Simulation summary

compound; symmetry; system; functional; remark; result; observed
YSn2Bi; P4/mmm; -; r2SCAN+rVV10; -; "6s-projected electron count per Bi site in the occupied bands 1.8; DOS-weighted average of E − EF over occupied Bi 6s states -11.26 eV; 6p-projected electron count per Bi site in the occupied bands 3.2; DOS-weighted average of E − EF over occupied Bi 6p states -3.20 eV"; -
ZrNiRhPd; Pmmm; -; r2SCAN + spin-orbit coupling; -; "orbital moment of Zr for a-axis magnetisation -0.002 μB; orbital moment of Ni for a-axis magnetisation 0.030 μB; orbital moment of Pd for a-axis magnetisation 0.007 μB; orbital moment μL of Zr for b-axis magnetisation -0.002 μB; orbital moment μL of Ni for b-axis magnetisation 0.034 μB"; -
Ba2MgP2; Ibam; holes; r2SCAN + spin-orbit coupling; The undoped crystal's own electrons and holes change the coefficient by 10 μV/K or more up to 10¹⁸ per cm³ at 900 K, and the second set's often at heavier doping and lower temperature too. Those values hang on the gap, and on giving electrons and holes the same relaxation time. r2SCAN usually makes a gap too narrow. HSE06 gives these bands a gap of 1.27 eV; "thermopower at 600 K for a doping level of 1e+18 cm⁻³ 583 μV K⁻¹; thermopower at 600 K for a doping level of 1e+19 cm⁻³ 389 μV K⁻¹; thermopower at 600 K for a doping level of 1e+20 cm⁻³ 226 μV K⁻¹; thermopower at 600 K for a doping level of 1e+21 cm⁻³ 108 μV K⁻¹"; -
Ta11TiSn2Pb2; C2; -; HSE06; -; computed energy gap 0.0 eV; -
antiperovskite Y3SnC; -; -; the bands' velocities (r2SCAN, with PBEsol's spin-orbit correction); -; Drude plasma frequency from r2SCAN, SOC-corrected where applicable 3.13 eV; -
Fe4Co3PtB4; Amm2; -; MS1; -; net spin moment 1.1 Bohr magnetons per atom; -
Sc6Co2Al; Immm; (100) surface, no spin; r2SCAN; -; workfunction 2.9 eV; -
Sr2Bi2O2Se3; C2/m; -; HSE06; -; computed energy gap 1.7 eV; -
CaMg9Si10As20; C2; -; r2SCAN; -; net spin moment 0.0 Bohr magnetons per atom; -
Zr3AsP2; P63/mmc; -; r2SCAN; metallic, and in good metals electrons carry most of the heat; "K/μ 1.76; longitudinal wave velocity 6.37 km/s; shear wave velocity 3.62 km/s; Debye velocity 4.03 km/s; characteristic Debye temperature Θ 448 K; κph,min 1.1 W/m·K"; -
Pb2CdO2I2; C2/m; -; r2SCAN+rVV10; doubtful; effective mass of electrons 0.44 m0; -
LaAuSn2; Immm; -; r2SCAN; -; cell volume per atom 26 Å³ per atom; -
Ti2GaB6; R-3m; -; PET-OMat-S (machine-learned potential); -; cell volume per atom 9 Å³ per atom; -
FeAu2AlO4; C2/m; -; r2SCAN+U; -; formation energy from the elements -1.6 eV atom⁻¹; -
W5Al2B4; Immm; neutral Al vacancy; r2SCAN; -; total magnetic moment difference (cell with one vacancy minus perfect cell) 0.00 μB; -
Co2AlGe2; P-3m1; -; r2SCAN+rVV10; -; net spin moment 0.0 Bohr magnetons per atom; -
Cu2Sn3SiN4; P3; -; r2SCAN+rVV10; -; formation energy from the elements -0.2 eV atom⁻¹; -
NaNbB4; P6/mmm; -; r2SCAN; -; "CIELAB lightness L* 73; CIELAB a* 1; CIE b* 6; CIE 1976 a,b chroma 6"; -
Mg2(PO4)Cl; Pna21; -; r2SCAN; -; computed direct band gap 6.08 eV; -
Mn2O3; C2/c; -; HSE06; -; computed direct band gap 2.57 eV; Mn2O3 (ζ, perovskite, P-1): band gap 0.45 eV (direct)
PbPtH2F8; C2/m; -; r2SCAN+rVV10; -; "Vzz(Pb) -34.1 ×10²¹ V/m²; asymmetry parameter η of the Pb EFG tensor 0.50; Vzz(H) 1.99 ×10²¹ V/m²; asymmetry parameter η of the H EFG tensor 0.03; abs(CQ) for H 0.137 MHz; highest pure quadrupole resonance frequency of hydrogen 0.104 MHz"; -
EuFe2Si2; I4/mmm; -; r2SCAN; -; "interband ε2 at 3 eV 12; interband ε2 at 5 eV 8.1"; -
B_Si at the Er3Si5(11-21)/Si(001) interface; -; impurity sheet density 0.42×10¹⁴ cm⁻²; r2SCAN; "another sort of site lies lower; an idealized interface; this method failed its lab check"; "energy of segregation from the silicon interior to the interface -0.54 eV; segregation energy E_seg from the Er3Si5 interior 0.04 eV; ΔφBn, doped minus clean interface 0.00 eV"; -
Zr2CN; C2/c; -; r2SCAN; -; computed energy gap 0.0 eV; -
wolframite-type GaTaO4; P2/c; Bi substituting for Ga, 1 in 4; SCAN0; -; "computed widest DOS gap near the Fermi level EF 4.737 eV; computed highest occupied to lowest unoccupied eigenvalue gap 4.737 eV"; undoped GaTaO4 (P2/c): band gap 4.61 eV (powder, diffuse reflectance)
RbLiSe; P4/nmm; keeping the KLiSe lattice; LDA; -; computed energy gap 2.8 eV; -
Sr2CeO4; Pbam; -; r2SCAN; -; highest infrared-active longitudinal optical mode frequency 555 1/cm; -
Gd3CoGe2; Pnma; -; r2SCAN; -; Co atomic magnetic moment μ(Co) -1.53 μB; -
MnCo2; Cmmm; -; r2SCAN; -; "Vzz(Mn) 0.55 ×10²¹ V/m²; asymmetry parameter η of the Mn EFG tensor 0.67; abs(CQ) for Mn 4.40 MHz; highest pure quadrupole resonance frequency of manganese 1.23 MHz"; -
ZrTiS6; Pm; -; r2SCAN+rVV10; -; "rigidity modulus 26.4 GPa; elastic modulus (E) 65.8 GPa; Poisson's coefficient ν 0.25; density ρ 3.48 g/cm³; K 38.3 GPa; A^U 2.5"; -
VRh/Si(111) stack; -; -; r2SCAN with HSE06 band edges; this method failed its lab check; "Schottky barrier to the conduction band 0.41 eV; Schottky barrier to the valence band 0.71 eV"; -
an amorphous solid of 10.6% BaO, 42.3% Bi2O3, 47.1% SiO2 by moles; -; -; r2SCAN+rVV10; a learned potential made the glass; "vibrational specific heat (harmonic, T = 500 K) 0.340 J/(g K); vibrational specific heat (harmonic, T = 600 K) 0.352 J/(g K)"; -